According to r²SCAN, LiCuInAlTe4 (I-4) has a low-frequency dielectric constant of 10.0. According to r2SCAN and r2SCAN+rVV10, monoclinic BaSb<sub>2</sub>O<sub>4</sub> (C2/m) has a low-frequency dielectric constant of 25.7. At the r²SCAN level, Sm2Sn2O7 (Fd-3m) shows a low-frequency dielectric constant of 17.5. According to GGA-PBEsol, orthorhombic LaTaO<sub>4</sub> (+2% uniaxial strain along [010], other dimensions held) has a low-frequency dielectric constant of 47.6. Experimentally, unstrained LaTaO4 (monoclinic P21/c) has a static permittivity of 21.2 (ceramic, 300 K, infrared reflectivity fit). At the r²SCAN level, Ag4CdSi2S7 (Cc) shows a low-frequency dielectric constant of 9.5. According to r²SCAN, triclinic Ag<sub>2</sub>W<sub>2</sub>O<sub>7</sub> (P-1) has a low-frequency dielectric constant of 14.1. According to r2SCAN and r2SCAN+rVV10, orthorhombic Sr<sub>2</sub>ZnAsP (Cmc2<sub>1</sub>) has a low-frequency dielectric constant of 17.4. According to r²SCAN, monoclinic CaSi<sub>7</sub>N<sub>10</sub> (Pc) has a low-frequency dielectric constant of 13.2. At the r²SCAN level, LuFCl2 (C2/c) shows a low-frequency dielectric constant of 10.7. According to r2SCAN+D3(BJ)-ATM, orthorhombic Zn<sub>2</sub>TaN<sub>3</sub> (Cmc2<sub>1</sub>) has a low-frequency dielectric constant of 12.0. At the B3LYP level, Al5O6(BO3) (Cmc21) shows a low-frequency dielectric constant of 6.8. According to r²SCAN, As2Te2O9 (Cc) has a low-frequency dielectric constant of 16.3. According to r²SCAN, monoclinic TmMoO<sub>4</sub>F (P2<sub>1</sub>/c) has a low-frequency dielectric constant of 10.0. At the r2SCAN and HSE06 level, beta-Cu<sub>2</sub>P<sub>2</sub>O<sub>7</sub> shows a low-frequency dielectric constant of 8.1. According to r2SCAN and r2SCAN+rVV10, CsCu3S2 (P-3m1) has a low-frequency dielectric constant of 6.5. At the GGA-PBEsol level, BaMg2P2O8 (R-3) shows a low-frequency dielectric constant of 9.9. According to r²SCAN, tetragonal Ta<sub>2</sub>Ir<sub>2</sub>InSb (I-42d) has a low-frequency dielectric constant of 25.7. According to r2SCAN and r2SCAN+rVV10, KNdTe2 (R-3m) has a low-frequency dielectric constant of 12.8. At the r²SCAN level, Ba2LaAg5S6 (C2/m) shows a low-frequency dielectric constant of 14.1. According to r²SCAN, Hf2TiPd4Sb4 (I-42m) has a low-frequency dielectric constant of 21.2. According to r²SCAN, monoclinic Li<sub>3</sub>Tl<sub>2</sub>Br<sub>5</sub> (C2/m) (+0.5% biaxial strain in the (001) plane) has a low-frequency dielectric constant of 16.0. At the r²SCAN level, trigonal NaInTiF<sub>6</sub> (P312) shows a low-frequency dielectric constant of 14.5. At the r2SCAN and r2SCAN+rVV10 level, monoclinic Rb<sub>2</sub>Hg<sub>2</sub>PdCl<sub>8</sub> (C2/m) shows a low-frequency dielectric constant of 7.7. At the GGA-PBEsol level, tetragonal CdSiP<sub>2</sub> (I-42d) (remark: doubtful) shows a low-frequency dielectric constant of 13.4.